First-principles data

Calculations on trigonal Mg₆IrPd₂ in P3̄m1 with r2SCAN yield a cell volume per atom of 17.1 Å³/atom.
With r2SCAN, we obtain for tetragonal Sc₅Mg₂Rh₂Cu in P4/mbm a cell volume per atom of 20.3 Å³/atom.
Calculations on cubic Rh₄Sn₃Pb₅ in P4̄3m with r2SCAN yield a cell volume per atom of 23.2 Å³/atom.
With r2SCAN, we obtain for tetragonal RuPt in P4/mmm a cell volume per atom of 14.4 Å³/atom.
With PBEsol, we obtain for Pt2CuAl3 in Cmmm a cell volume per atom of 13.9 Å³/atom.
Calculations on Ti5GaSn3 in P63/mcm with r2SCAN yield a cell volume per atom of 18.1 Å³/atom.
Calculations on n = 3 Ruddlesden–Popper Sr₄Ti₃O₁₀ ((001)-plane biaxial strain: +0.5%) with PET-OMAD-S (machine-learned potential) yield a cell volume per atom of 12.5 Å³/atom.
With r2SCAN, we obtain for BaAsO3 in P1 a cell volume per atom of 18.5 Å³/atom.
Calculations on hexagonal VGe₂ in P6₂22 ((0001)-plane biaxial strain: +2%) with r2SCAN yield a cell volume per atom of 14.9 Å³/atom.
Calculations on tetragonal Cs₃GaF₆ in I4/mmm with r2SCAN yield a cell volume per atom of 21.0 Å³/atom. In the lab, Cs3GaF6 (Fm-3m) shows a volume of 21.08 Å³/atom (diffraction).
With PET-OMat-S (machine-learned potential), we obtain for cubic Ti₃Sn in Pm3̄m ((001)-plane biaxial strain: -1.6%) a cell volume per atom of 17.9 Å³/atom.
With r2SCAN+rVV10, we obtain for rhombohedral Ga₇Te₁₀ in R32 a cell volume per atom of 31.4 Å³/atom. Experimentally, Ga7Te10 (R32) has a volume of 31.10 Å³/atom (diffraction).
Calculations on rhombohedral TiSiC₂ in R3m with PBEsol yield a cell volume per atom of 11.6 Å³/atom.
With r2SCAN, we obtain for wurtzite BeTe a cell volume per atom of 22.6 Å³/atom.
Calculations on rhombohedral Na₄Dy₃PuS₈ in R3̄m with r2SCAN yield a cell volume per atom of 22.9 Å³/atom.
With PBEsol, we obtain for Sn2SiGe3Se12 in P1 a cell volume per atom of 27.4 Å³/atom.